The ionization potential of the Bi atom is 7.29 eV. The ionization potential of Hf is 6.83 eV. The ionization potential of Np is 6.27 eV. Mo's ionization potential is 7.09 eV.